- LaZnGe (space group P63/mmc): r2SCAN formation energy -0.79 eV/atom
- CPb3 (space group P3m1, No. 156): PBEsol formation energy 0.81 eV/atom
- hexagonal cupric selenide: r²SCANh formation energy -0.21 eV/atom [experimental value: formation enthalpy -33.5 kJ/mol (powder, 298.15 K, EMF)]
- CaMgPt (space group Pnma): r2SCAN formation energy -0.87 eV/atom
- Ti4InC2Sb (space group P-6m2, No. 187): r2SCAN formation energy -0.78 eV/atom
- BaMgPtAl (space group R3m, No. 160): r2SCAN formation energy -0.64 eV/atom
- CaPdCu2 (space group R3m, No. 160): PET-OMat-S (machine-learned potential) formation energy -0.28 eV/atom
- In2Al2PNSb2 (space group Pmm2), 1 + 1 superlattice: PBEsol formation energy -0.04 eV/atom
- Ti3TaSn2 (space group P-3m1): revTPSS (remark: doubtful: it includes the strain energy of another functional's geometry) formation energy -0.40 eV/atom
- Ni3FeSe4 (space group P-43m, No. 215): r2SCAN formation energy -0.33 eV/atom
- La4Cu6MnS10 (space group P-1): r2SCAN formation energy -1.43 eV/atom
- AgMnInTe3 (space group Cm, No. 8): r²SCAN+rVV10 formation energy -0.39 eV/atom
- LiOsF6 (space group R-3, No. 148): r2SCAN formation energy -2.37 eV/atom
- CsNpI4 (space group C2/c, No. 15): r²SCAN+U formation energy -1.56 eV/atom
- Be2(BO3)(OH) (space group Pbca): HSE06 formation energy -2.46 eV/atom
- CuTa3O8 (space group P21/c, No. 14): r²SCANh formation energy -2.75 eV/atom
- Cs2HgTaBr6 (space group Pmmn, No. 59): r²SCAN+rVV10 formation energy -1.30 eV/atom
- cubic ruthenium ditelluride, treated as non-magnetic: r²SCAN+rVV10 formation energy -0.41 eV/atom [experimental value: RuTe2 (pyrite type, Pa-3): formation enthalpy -179 kJ/mol, or -0.618 eV/atom (298 K)]
- YbFe4Ge2 (space group P42/mnm, No. 136): r2SCAN formation energy -0.21 eV/atom
- Sc3GeN2 (space group P63/mmc, No. 194): r²SCAN+rVV10 formation energy -1.77 eV/atom
- InAl2P2Sb (space group I-4m2, No. 119): r2SCAN formation energy -0.43 eV/atom
- Li2TlNbO4 (space group I-42m, No. 121): HSE06 formation energy -2.13 eV/atom
- SrRhSn3 (space group I4mm, No. 107): r2SCAN formation energy -0.59 eV/atom
- V2Mn3C3 (space group R-3m, No. 166), treated as non-magnetic: r2SCAN formation energy -0.03 eV/atom
- InTaS2 (space group P-6m2, No. 187): r²SCAN+rVV10 formation energy -0.98 eV/atom
- Bi2TaNbO8 (space group C2, No. 5): r²SCAN+D3(BJ) formation energy -2.36 eV/atom
- seligmannite (PbCuAsS3): r2SCAN formation energy -0.40 eV/atom
- Ge3Sb2Se2Te4 (space group R3m): rVV10 formation energy -0.12 eV/atom
- Sc2TaNbGe2 (space group P-4m2): rev-vdW-DF2 formation energy -0.60 eV/atom
- GeS2 (space group I-42d): r2SCAN formation energy -0.41 eV/atom [experimental value: GeS2 (phase not stated): formation enthalpy -125.4 kJ/mol (298 K)]
- Y3Ni4 (space group Immm): r2SCAN formation energy -0.36 eV/atom
- NaSrP3O9 (space group P-1, No. 2): r²SCAN+rVV10 formation energy -2.67 eV/atom